Calculated properties

r2SCAN+rVV10 gives triclinic Ge4SeS3 (space group #2) a centre of gravity of the occupied S 3p states with respect to the top of the valence band of -3.56 eV.
r2SCAN+rVV10 predicts that Zr2Se2BrCl (space group Pmm2) has a theoretical band gap of 0.00 eV.
HSE06 predicts that BaPbTaNbO6 (space group F-43m) (remark: doubtful: it includes the strain energy of another functional's geometry) has an E_form of -2.45 eV per atom.
r2SCAN gives MgAu2In (space group P2/m) a ρλ product along the least favorable axis of 11.4 ×10⁻¹⁶ Ω m².
TASK predicts that a sheet of CdAt2 (space group R-3m) (2 layers) has a surface ionisation energy of 6.13 eV.
r2SCAN gives Mg2Au6ZnAl (space group P-1) a magnitude of the Zn quadrupole coupling constant of 15.0 MHz, a frequency of the uppermost Zn NQR line of 4.10 MHz, a principal EFG component V_zz at the Al site of 2.11 ×10²¹ V/m², an EFG asymmetry (Al) of 0.83, a magnitude of the Al quadrupole coupling constant of 7.48 MHz and a frequency of the uppermost Al NQR line of 2.04 MHz.
PBEsol gives rhombohedral Al3In2P5 (space group #160) a minimum optical phonon frequency ω_min at the Γ point (imaginary modes negative) of 44.64 cm^-1, an average high-frequency dielectric constant of 9.264 and a n_∞ (orientational average) of 3.044.
r2SCAN+rVV10 predicts that orthorhombic hafnium pentatelluride (space group #63) has a K_0 of 25 GPa.
HSE06 predicts that monoclinic YYbCl6 (space group #5) has a theoretical smallest direct band-gap energy E_g,dir of 3.55 eV.
r2SCAN with HSE06's shift gives amorphous Hf50Ba24Si18Zr8 oxynitride with 22% N (remark: a learned potential made the glass) a theoretical E_g (Tauc) of 4.03 eV and a refractive index n at λ = 633 nm of 2.043.
HSE06 gives tetragonal SnF3 (space group #132) a theoretical smallest direct band-gap energy E_g,dir of 4.14 eV, a theoretical band gap in the presence of spin-orbit coupling of 4.12 eV and a theoretical smallest same-k valence-to-conduction gap with SOC of 4.12 eV.
r2SCAN+U predicts that tetragonal SCOC (space group #139) has a principal EFG component V_zz at the Sr site of -0.165 ×10²¹ V/m², an EFG asymmetry (Sr) of 0.00, a magnitude of the Sr quadrupole coupling constant of 1.22 MHz, a frequency of the uppermost Sr NQR line of 0.203 MHz, a principal EFG component V_zz at the Cu site of -9.89 ×10²¹ V/m² and an EFG asymmetry (Cu) of 0.00.
HSE06 + spin-orbit coupling predicts that mobile electrons in sodium cyanide phase III has a Seebeck coefficient (1e+18 cm⁻³ doping, 300 K) of -734 μV K⁻¹, a Seebeck coefficient (1e+19 cm⁻³ doping, 300 K) of -535 μV K⁻¹, a Seebeck coefficient (1e+20 cm⁻³ doping, 300 K) of -337 μV K⁻¹ and a Seebeck coefficient (1e+21 cm⁻³ doping, 300 K) of -144 μV K⁻¹.
r2SCAN gives tetragonal CrV4Ti (space group #123) a titanium 3d density of states at the Fermi energy per eV per titanium atom of 0.95, a vanadium 3d density of states at the Fermi energy per eV per vanadium atom of 0.90 and a chromium 3d density of states at the Fermi energy per eV per chromium atom of 0.60.
r2SCAN gives monoclinic Au4Ba (space group #12) an ε″ (interband, 0.5 eV) of 25, an ε″ (interband, 0.75 eV) of 38, an ε″ (interband, 1 eV) of 33, an ε″ (interband, 1.25 eV) of 22, an ε″ (interband, 1.5 eV) of 15 and an ε″ (interband, 2 eV) of 15.
r2SCAN predicts that orthorhombic CoFe10VY (space group #44) has a principal EFG component V_zz at the Co site of -3.60 ×10²¹ V/m², an EFG asymmetry (Co) of 0.38, a magnitude of the Co quadrupole coupling constant of 36.6 MHz and a frequency of the uppermost Co NQR line of 7.72 MHz.
r2SCAN predicts that orthorhombic CuPt2La2 (space group #71) has a principal EFG component V_zz at the La site of 6.68 ×10²¹ V/m², a magnitude of the La quadrupole coupling constant of 33.3 MHz, a frequency of the uppermost La NQR line of 7.05 MHz, a principal EFG component V_zz at the Cu site of 7.56 ×10²¹ V/m² and an EFG asymmetry (Cu) of 0.68.
r2SCAN + spin-orbit coupling gives tetragonal Ca2Ba2As2O (space group #139) (remark: The undoped crystal's own electrons and holes change the coefficient by 10 μV/K or more up to 10¹⁸ per cm³ at 900 K, and the second set's often at heavier doping and lower temperature too. Those values hang on the gap, and on giving electrons and holes the same relaxation time. r2SCAN usually makes a gap too narrow. HSE06 gives these bands a gap of 0.97 eV) an intrinsic S at T = 600 K (DOS scattering model) of -225 μV K⁻¹ and an intrinsic S at T = 900 K (DOS scattering model) of -203 μV K⁻¹.
r2SCAN gives MnPd3Ga (space group C2/c) a mean Bader effective charge Q_B of Mn of 0.92 e, a mean Bader effective charge Q_B of Pd of -0.49 e and a mean Bader effective charge Q_B of Ga of 0.54 e.
r2SCAN+rVV10 gives a film of tetragonal CuGaS2 (110) on tetragonal ZrO2 (100) a work of separation (WoS) of 1.26 J m⁻², a shortest distance across the interface of 1.89 Å and an interface dipole of 2.31 eV.
GW (G₀W₀@r2SCAN) gives defect chalcopyrite CdGa2Se4 (space group I-4) a theoretical smallest direct band-gap energy E_g,dir of 2.80 eV, a Z(VBM) of 0.77, a quasi-particle pole strength at the conduction band bottom of 0.80, a theoretical band gap in the presence of spin-orbit coupling of 2.67 eV and a theoretical smallest same-k valence-to-conduction gap with SOC of 2.67 eV. Measurements on CdGa2Se4 (I-4) find a smallest direct gap of 2.5 eV (direct, photoconductivity) and a band gap of 2.43 eV.
r2SCAN predicts that orthorhombic Ga9Rh2La3 (space group #71) has an intraband plasma frequency of 2.67 eV, an rms Fermi velocity ⟨v_F²⟩^(1/2) of 3.90 ×10⁵ m/s, a λ × ρ_0 of 30.3 ×10⁻¹⁶ Ω m², a smallest principal plasma frequency of 2.54 eV, a max. plasma freq. of 2.90 eV and an electrical resistivity times electron mean free path (ρ·λ) for transport along the best axis of 26.7 ×10⁻¹⁶ Ω m².
r2SCAN+rVV10 predicts that amorphous C50Si26H24 (ρ = 2.447 g/cm³) (remark: a learned potential made the glass) has a Young's modulus (Y) of 211.616 GPa, an average bond length d_avg of 1.805 Å, a per-atom formation energy of 0.198 eV per atom and a hydrostatic stress (compression positive) of 2.830 GPa.
r2SCAN predicts that V2Pt3 (space group I4/mmm) has an E_form of -0.60 eV per atom.